PET-OMAD, quasi-harmonic to first order (on a structure that the potential relaxed and DFT didn't) run on shandite-type Pd3Tl2S2 finished: mean linear thermal expansion at 300 K by a learned potential = 24.1 10⁻⁶/K, thermal expansion along a at 300 K by a learned potential = 15.2 10⁻⁶/K, thermal expansion along b at 300 K by a learned potential = 15.2 10⁻⁶/K, thermal expansion along c at 300 K by a learned potential = 41.9 10⁻⁶/K
PBEsol run on Ta-Mo compound TaMo2 [P-3m1, no. 164] finished: lowest optical phonon at the zone centre (negative if imaginary) = 166.6 cm⁻¹, resistivity from phonons at 300 K (in the basal plane) = 4.554 μΩ cm, resistivity from phonons at 300 K (along c) = 4.255 μΩ cm, electron-phonon coupling constant λ = 0.247, electrons' mean free path at 300 K = 18.03 nm
r2SCAN run on Sc3CoNi2Bi3 [Imm2] finished: density = 8.63 g/cm³, energy above competing phases = 73 meV/atom, cohesive energy = 4.25 eV/atom, states at Fermi level = 0.35 per eV per atom
PET-OMAD-S (machine-learned potential) run on rock-salt ZrC [Fm-3m] finished: longitudinal speed of sound in a polycrystal = 7.873 km/s, transverse speed of sound in a polycrystal = 4.576 km/s, elastic Debye temperature = 647.5 K; vs measured: longitudinal speed of sound = 8.24 km/s (298 K), Debye temperature = 690 K (NaCl type, from elastic constants)
PBE run on copper tantalum selenide CuTa2Se4 [Pm, no. 6] finished: density = 8.32 g/cm³, energy above competing phases = 23 meV/atom, cohesive energy = 5.00 eV/atom, states at Fermi level = 0.36 per eV per atom
PBEsol run on CuAg3I4 [P-43m] finished: volume = 32 Å³ per atom
PBE+D3 run on gallium aluminum nitride GaAl3N4 [Cm, no. 8], +1% (001) biaxial strain, out-of-plane dimension fixed finished: theoretical smallest direct gap = 3.402 eV; vs measured: Al0.75Ga0.25N (alloy, wurtzite, P63mc): band gap = 5.25 eV (film, 300 K, deep-UV photoluminescence)
r2SCAN run on magnesium titanium boride MgTiB [P63/mmc, no. 194], spin-restricted finished: density = 3.17 g/cm³, cohesive energy = 4.72 eV/atom, states at Fermi level = 0.37 per eV per atom
r2SCAN run on BaBi2Nb2O9 [I4/mmm] (remark: or more) finished: electron mass in the heaviest direction = 50 mₑ, hole mass in the heaviest direction = 50 mₑ
r²SCAN+rVV10 run on Zr2NbTc3 [P-3m1] finished: formation energy = -0.4 eV per atom
PBEsol run on C15 HfZn2 [Fd-3m, no. 227] finished: lattice constant a = 7.232 Å, density = 10.86 g/cm³, mean distance to the nearest neighbour = 2.704 Å, shortest distance from Zn to its first shell of neighbours = 2.557 Å, longest distance from Zn to its first shell of neighbours = 2.557 Å; vs measured: a = 7.32 Å (experimental value quoted from Drašner and Blažina)
PBE run on lutetium nickel phosphide LuNiP [Pnma, no. 62] finished: magnetic moment = 0.0 μB per atom
PBE+D3(BJ) run on chlorargyrite (silver(I) chloride) finished: volume = 21 Å³ per atom; vs measured: volume = 21.33 Å³/atom (diffraction)
PBE run on K6PtTe2 [Fm-3m] finished: volume = 41 Å³ per atom
a learned potential, quasi-harmonic to first order, on a structure that the potential relaxed and DFT didn't run on sodium hafnium zirconium nitride NaHfZr2N4 [Cmmm, no. 65] finished: mean linear thermal expansion at 300 K by a learned potential = 7.8 10⁻⁶/K, mean linear thermal expansion from 300 to 1000 K by a learned potential = 9.0 10⁻⁶/K, mean Grüneisen parameter at 300 K by a learned potential = 1.84, thermal pressure coefficient at 300 K by a learned potential = 4.95 MPa/K, thermal expansion along a at 300 K by a learned potential = 8.9 10⁻⁶/K, thermal expansion along b at 300 K by a learned potential = 7.6 10⁻⁶/K
r²SCAN+rVV10 with independent particles and HSE06's gap, at 589 nm run on rubidium sodium zinc oxide Rb4Na2Zn2O5 [C2/m, no. 12] finished: birefringence at 589 nm, if that lies below the direct gap = 0.097, refractive index at 589 nm, if that lies below the direct gap = 1.80